Calculated properties

Formula & Space group & System & Functional & Cell volume per atom [Å³/atom] & measured \\
\hline
EuGa$_{4}$ & I4/mmm & - & r²SCAN & 20 & volume 20.94 Å³/atom (diffraction) \\
Re2P & Pnma & - & HSE06+D3 & 13 & volume 13.62 Å³/atom (diffraction) \\
In$_{5}$Ga$_{2}$PSb$_{6}$ & R3m & under biaxial strain of -2% in the (0001) plane & PBEsol & 31 & - \\
HfPt & P21/m & - & vdW-DF2 & 20 & HfPt (Pm-3m): volume 16.85 Å³/atom (diffraction) \\
SrSb$_{2}$ & P2$_{1}$/m & - & r²SCAN & 33 & - \\
GdTiSbO$_{6}$ & P312 & - & r²SCAN & 13 & - \\
Ga$_{4}$Te & I4/m & - & r²SCAN+rVV10 & 21 & - \\
SnMoO4 & I41md & - & r²SCAN & 12 & - \\